According to r2SCAN, Mg4Ag2Zn (R-3m) has a nearest neighbours (Mg–Ag) of 2.77 Å and a nearest neighbours (Mg–Zn) of 2.86 Å. According to PBEsol, InAlGe2O7 (C2/m) (remark: doubtful) has a hole mass (harmonic mean over directions) of 2.653 m_e. According to HSE03, BaMgCO3F2 (P63/m) has a computed band gap of 7.47 eV. At the r2SCAN level, Li3TaO4 (P2/c) shows a thermal expansion at 300 K (a) of 13.1 ppm/K, a thermal expansion at 300 K (b) of 13.5 ppm/K and a thermal expansion at 300 K (c) of 31.0 ppm/K. At the r2SCAN level, BaAlGeH (P3m1) shows an elastic constant (C11) of 127 GPa, an elastic constant (C12) of 27.6 GPa, an elastic constant (C13) of 23.1 GPa, an elastic constant (C33) of 72.7 GPa, an elastic constant (C44) of 41.8 GPa and an elastic constant (C14) of -16.3 GPa. At the r2SCAN level, CdAsP (I212121) (temp. 300 K) shows a cubic forces at classical thermal displacements percent of harmonic of 17, a four phonon percent of heat carrying phonons scattering of 8 and a tunnelling percent of conductivity of 2. According to r²SCAN with HSE06 band edges, a substitutional Al impurity at the Si site (Al_Si) in high-temperature clinoenstatite (MgSiO3) (C2/c) (Δμ at the growth limit of lowest defect ΔHf) has a formation energy with Fermi level at valence band top (charge +2) of 1.92 eV, a formation energy with Fermi level at valence band top (charge 0) of 2.16 eV and a formation energy with Fermi level at valence band top (charge -1) of 3.79 eV. According to r2SCAN, Ba3Er2O5Cl2 (I4/mmm) (remark: 4f levels left out) has an energy above hull of 0.0 meV/atom and a density of 6.24 g/cm³. At the r2SCAN level, Na5Bi(P2O7)2 (P-1) shows an electrons per atom (filled shells, O 2p) of 5.1 and a band centre from the valence band top (filled shells, O 2p) of -2.59 eV. At the r2SCAN level, Nb11W (Immm) (+1.5% uniaxial strain along [010]) shows a density of states within about 0.4 eV of the Fermi level of 1.277 states/eV per atom, an energy relative to the unstrained cell of 0.581 meV/atom and a uniaxial stress, positive in tension of 0.643 GPa. At the r2SCAN level, BaPt2In (R-3m) shows a field gradient Vzz (Ba) of -14.4 ×10²¹ V/m², a field gradient's asymmetry (Ba) of 0.00, a quadrupole coupling size (Ba) of 82.2 MHz, a highest NQR line (Ba) of 41.1 MHz, a field gradient Vzz (In) of 22.4 ×10²¹ V/m² and a field gradient's asymmetry (In) of 0.00. At the HSE06 level, monoclinic Lu2O3 (C2/m) shows a computed band gap of 5.72 eV. Measurements on Lu2O3 (Ia-3) find a band gap of 5.5 eV (optical edge). At the r²SCAN+rVV10 level, an orthorhombic SrSn(111)/cubic SiGe(110) junction (remark: this method failed a lab check: work of separation) shows a work of separation of 1.51 J/m². According to r2SCAN, MgPtSbO6 (P-31c) has a volume of 11.3 Å³ per atom. According to r2SCAN, Sc6In2C (Fm-3m) has a unscreened plasma energy of free electrons of 2.13 eV, a lowest plasmon of 13.67 eV, a plasmonic quality −ε1/ε2 at 633 nm of 0.11, a sunlight absorbed by an opaque piece of 51 %, a daylight through a 10 nm film of 34 % and a mean interband ε2 from 800 to 2500 nm of 23. According to r2SCAN, a neutral missing As atom (V_As) in CdSiAsP (I212121) (As-rich) has a formation energy of 2.81 eV.